{"compound": "LiC", "space_group": "Immm", "system": "at 4 GPa", "method": "PBEsol", "atomic volume [A^3/atom]": 10.7, "measured": "LiC (Immm) at ambient pressure: volume 11.99 Å³/atom (diffraction)"}